MgTiCo2 (P4/mmm) was studied in DFT-r2SCAN, where its TN equals 501 K, its mean-field estimate of the ordering temperature equals 636 K, its Curie–Weiss θ equals -106 K and its lowest spin-wave speed c_min equals 67 km/s.
Within r2SCAN+U, Pb2VO(AsO4)2 (P21/c) is found to have an E_above_hull of 0.0 meV per atom, a volumetric mass density of 6.73 g/cc and a ΔEf with SOC of -1.684 eV/atom.
Within DFT-r2SCAN, CaZnSi3O8 (P-1) is found to have a stiffness matrix element C24 of -12.1 GPa, a stiffness matrix element C25 of 0.5 GPa, a stiffness matrix element C26 of 0.2 GPa, a stiffness matrix element C34 of -8.8 GPa, a stiffness matrix element C35 of -6.4 GPa and a stiffness matrix element C36 of -3.3 GPa.
Within r2SCAN+rVV10, BaAg2U2S7 (I4/mmm) is found to have a mean energy of the filled uranium 5f states measured from the Fermi level of -1.72 eV, a number of electrons in occupied 3p states per S atom of 4.6 and a mean energy of the filled sulfur 3p states measured from the Fermi level of -3.23 eV.
Within DFT-HSE06, La3CuGe3 (Imm2) (biaxially strained by -3% in the (001) plane) is found to have a lowest Γ-point phonon frequency excluding acoustic modes (imaginary reported as negative) of 59.72 1/cm.
Sc5Pd4Ge6 (Immm) was studied in DFT-r2SCAN, where its number of electrons in occupied 3d states per Sc atom equals 1.8, its mean energy of the filled scandium 3d states measured from the Fermi level equals -2.17 eV, its number of electrons in occupied 4d states per Pd atom equals 9.3, its mean energy of the filled palladium 4d states measured from the Fermi level equals -3.73 eV, its number of electrons in occupied 4s states per Ge atom equals 1.4 and its mean energy of the filled germanium 4s states measured from the Fermi level equals -9.29 eV.
Within DFT-r2SCAN, BiScRuO6 (P-31c) is found to have a number of electrons in occupied 6s states per Bi atom of 1.6, a mean energy of the filled bismuth 6s states measured from the Fermi level of -8.69 eV, a number of electrons in occupied 6p states per Bi atom of 1.1, a mean energy of the filled bismuth 6p states measured from the Fermi level of -4.77 eV, a number of electrons in occupied 3d states per Sc atom of 1.2 and a mean energy of the filled scandium 3d states measured from the Fermi level of -3.57 eV.
A self-trapped hole in Sr2BN2F (Pnma) was studied in DFT-r2SCAN, where its EST equals 0.23 eV, its Et − Ev equals 0.87 eV, its distortion energy E_dist equals 0.64 eV and its hopping activation energy Ea equals 0.07 eV.
Within DFT-r2SCAN, Y3Ru3Zn8 (Immm) is found to have a bulk modulus B0 of 102 GPa.
Within vdW-DF2, GdRu2 (P63/mmc) is found to have an enthalpy of formation of -0.35 eV/atom. In experiments on it, the formation enthalpy is -65.1 kJ/mol (powder, direct synthesis calorimetry).
Within AM05, cadmium gallium selenide (CdGa2Se4) (P-42m) is found to have a mean atomic volume of 25.8 Å^3/atom. Experimentally, CdGa2Se4 (I-4) has a volume of 25.28 Å³/atom (diffraction).
Within r2SCAN with HSE06 band edges, Li on Zn's site in ZnGa2GeN4 (I-42m) (remark: further charges may be stable) is found to have a photoluminescence linewidth at 300 K for recombination of a conduction-band electron with the defect in charge state 0 of 0.51 eV.
Cr(SeO3)2 (P2_1/c) was studied in r2SCAN+U, where its E_above_hull equals 0.0 meV per atom and its volumetric mass density equals 3.92 g/cc.
Within r2SCAN+rVV10, Pm-3m VRh3(100) on F-43m InP(100) is found to have a minimum distance across the interface d_min of 2.33 Å.
Within DFT-r2SCAN, Ni9Zn2Al (P4/mmm) is found to have a mean atomic volume of 11.0 Å^3/atom.
Within r2SCAN+rVV10, a neutral vacancy on the Ag sublattice in Ag2HgSnTe4 (I-42m) (under silver-rich conditions) is found to have an energy of formation of 0.41 eV.
Within DFT-HSE06, SrNb2Se6 (P-31m) is found to have a volumetric mass density of 4.861 g/cc, a nearest-neighbor distance averaged over all atoms of 2.625 Å, an a of 6.655 Å, a cell length c of 6.654 Å and a ⟨d⟩ from the Se site to its 2 NNs of 2.560 Å.
Fe3Pt (I4/mmm) was studied in DFT-r2SCAN, where its number of electrons in occupied 3d states per Fe atom equals 6.6, its mean energy of the filled iron 3d states measured from the Fermi level equals -2.99 eV, its number of electrons in occupied 5d states per Pt atom equals 9.0 and its mean energy of the filled platinum 5d states measured from the Fermi level equals -4.04 eV.
BaTi(PO4)2 (P-3m1) was studied in DFT-r2SCAN, where its average Bader volume per Ba atom equals 24.4 Å3, its average Bader volume per Ti atom equals 6.7 Å3, its average Bader volume per P atom equals 2.8 Å3 and its average Bader volume per O atom equals 16.0 Å3.
MgMnGeO4 (Pnma) was studied in r2SCAN+U, where its stiffness matrix element C44 equals 57.3 GPa, its stiffness matrix element C55 equals 56.2 GPa and its stiffness matrix element C66 equals 38.2 GPa.
Within DFT-r2SCAN, ordered LiBr0.8Cl0.2 (P3m1) is found to have a calculated band-gap energy of 5.56 eV.
The 119Sn Mössbauer spectrum of Th3Ni3Sn4 (I-43d) was studied in DFT-r2SCAN, where its tin isomer shift referenced to SnO2 or CaSnO3 equals 1.87 mm/s, its Sn Mössbauer ΔEQ equals -0.41 mm/s, its EFG tensor eigenvalue Vzz for Sn equals 4.99 ×10²¹ V/m² and its EFG asymmetry parameter η at the Sn site equals 0.00.
the (100) Ag7Cu2 surface (C2/m) (8.6 Å thick layer) was studied in DFT (LDA), where its N(E) within ~0.2 eV of EF equals 0.278 states/eV per atom.
Within DFT-r2SCAN, TlCu4Se3 (P4/mmm) is found to have a number of electrons in occupied 6s states per Tl atom of 1.9, a mean energy of the filled thallium 6s states measured from the Fermi level of -5.22 eV, a number of electrons in occupied 6p states per Tl atom of 1.0, a number of electrons in occupied 3d states per Cu atom of 9.7, a mean energy of the filled copper 3d states measured from the Fermi level of -2.35 eV and a number of electrons in occupied 4p states per Se atom of 4.8.